crystal & symmetry & case & theory & remark & result & measured \\
\hline
SrMgIn$_{3}$ & No. 119 & - & r2SCAN & - & formation energy -0.44 eV per atom & - \\
Cu2BeSnSe4 & I-4 & Be on Cu's site, site 2c at 0 0.5 0.25, in the growth that favours it most & r2SCAN with HSE06 band edges & - & energy of defect formation with the Fermi level at the gap centre 0.56 eV & - \\
Os/SiGe(001) metal-semiconductor junction & - & - & r2SCAN with HSE06 band edges & - & barrier height Φ$_{Bn}$ 0.634 eV; barrier height Φ$_{Bp}$ 0.400 eV & - \\
SiSe2 & Cc & - & PBEsol & - & Debye characteristic temperature from elastic data 209.4 K & - \\
TaPtTe$_{5}$ & No. 63 & - & r2SCAN+SOC & The undoped crystal's own electrons and holes change the coefficient by 10 μV/K or more up to 10²¹ per cm³ at 300 K, up to 10²¹ at 600 K and up to 10²¹ at 900 K, and the second set's often at heavier doping and lower temperature too. Those values, of which some even have their sign reversed, hang on the overlap, and on giving electrons and holes the same relaxation time. r2SCAN can close a real gap & intrinsic S at T = 300 K (DOS scattering model) 5 uV/K; intrinsic S at T = 600 K (DOS scattering model) 2 uV/K; intrinsic S at T = 900 K (DOS scattering model) 0 uV/K & - \\
Cs$_{3}$Rb$_{2}$CuSb$_{2}$ & No. 166 & - & HSE06 & - & calculated smallest valence-to-conduction band separation at the same k-point 1.81 eV; calculated band gap with SOC 1.36 eV; calculated E$_{g}$^dir (with SOC) 1.71 eV & - \\
KAg2Cd2F7 & Imm2 & - & r2SCAN & - & minimum Cd–F interatomic distance 2.17 Å; minimum Ag–F interatomic distance 2.31 Å; minimum K–F interatomic distance 2.88 Å & - \\
amorphous Al3O3N & - & interstitial Cl, mean over sites & HSE06 & this method missed its lab check in oxides; a learned potential made the glass; only 3 of 6 sites gave a value & vertical charge transition level above the VBM, charge +1 to 0 4.88 eV; vertical charge transition level below the CBM, charge +1 to 0 -0.21 eV & - \\
Y$_{2}$NiAg$_{3}$ & No. 25 & - & r2SCAN & - & unscreened Drude plasma frequency ħω_p 4.62 eV; minimum unscreened ħω_p over polarizations 3.70 eV; lowest-energy plasmon 10.60 eV; localised surface plasmon Q factor (−ε$_{1}$/ε$_{2}$) for 633 nm light 0.64; solar-weighted absorptance of an optically thick sample 34 %; daylight transmittance of a 10 nm film 33 % & - \\
ScZrZn$_{6}$ & No. 187 & - & r2SCAN & - & Sc-site V$_{zz}$ 1.11 ×10²¹ V/m²; quadrupole asymmetry parameter for scandium 0.00; magnitude of the Sc quadrupole coupling constant 5.91 MHz; Sc NQR frequency ν$_{NQR}$ (highest line) 1.27 MHz; Zr-site V$_{zz}$ 5.34 ×10²¹ V/m²; quadrupole asymmetry parameter for zirconium 0.00 & - \\
MoPd2Pt3 & Cmmm & - & r2SCAN & - & reflectance at 450 nm 68 %; reflectance at 550 nm 70 %; reflectance at 633 nm 71 %; reflectance at 650 nm 71 % & - \\
Ba$_{4}$O$_{3}$F & No. 221 & - & r2SCAN & - & mean Ba Bader volume 25.8 Å³; mean O Bader volume 17.3 Å³; mean F Bader volume 13.9 Å³ & - \\
ScSn(101) surface & No. 63 & - & r2SCAN & - & γ$_{surf}$ 0.85 J/m² & - \\
LaGaIrO6 & P-31c & - & r2SCAN & - & electron band mass 2.50 m_0 & - \\
VMo$_{4}$Ge$_{3}$ & No. 140 & - & PBEsol & without LO-TO splitting & top zone-centre optical mode 351 1/cm & - \\
GaO (gallium monoxide) & No. 71 & P = 8 GPa & evGW0@r2SCAN & - & calculated minimum direct band gap 4.397 eV & - \\
FrBaSb & Pnma & - & r2SCAN+rVV10 & - & Sb-site V$_{zz}$ 3.27 ×10²¹ V/m²; quadrupole asymmetry parameter for antimony 0.16; magnitude of the Sb quadrupole coupling constant 43.0 MHz; Sb NQR frequency ν$_{NQR}$ (highest line) 12.8 MHz & - \\
a-Ge$_{0.25}$Te$_{0.36}$Se$_{0.39}$ & - & - & r2SCAN+rVV10 & a learned potential made the glass & gravimetric density 4.828 g/cc; Young's modulus 18.2 GPa; ⟨CN⟩ 2.52; avg. bond length 2.514 Å; formation energy per atom (E$_{form}$) -0.0772 eV per atom & - \\
nadorite (PbSbO$_{2}$Cl) & - & - & r2SCAN & - & n-type DOS effective mass 0.34 m_0; effective DOS N$_{c}$ (T = 300 K) 5.1e+18 per cm³; ΔE to next CB 0.53 eV; hole eff. mass 1.7 m_0; valence band DOS mass 3.2 m_0; effective DOS N$_{v}$ (T = 300 K) 1.4e+20 per cm³ & - \\
TaW$_{3}$S$_{5}$Te$_{3}$ & No. 156 & -0.75% (0001) biaxial strain & r2SCAN+D3(BJ) & - & calculated E$_{g}$ 0.00 eV & - \\
TiPt$_{2}$Zn$_{2}$ & No. 12 & - & r2SCAN & - & imaginary dielectric function ε$_{2}$ (interband only) at 3 eV 18; imaginary dielectric function ε$_{2}$ (interband only) at 5 eV 9.4 & - \\
rhombohedral lanthanum aluminate & - & - & revTPSS & - & elastic modulus C$_{33}$ 394 GPa; elastic modulus C$_{44}$ 122 GPa; elastic modulus C$_{66}$ 103 GPa & C33 411 GPa (Brillouin scattering and ultrasound), C44 121 GPa (Brillouin scattering and ultrasound), C66 93 GPa (Brillouin scattering and ultrasound) \\
Sr$_{2}$Cd$_{6}$In(11-21) surface & No. 164 & - & r2SCAN & - & work function 3.28 eV & - \\
a-Ga$_{0.23}$Sb$_{0.3}$Te$_{0.47}$ & - & - & r2SCAN+rVV10 & a learned potential made the glass & average Z*(Ga) 2.35 e; average Z*(Sb) 1.39 e; average Z*(Te) -2.05 e & - \\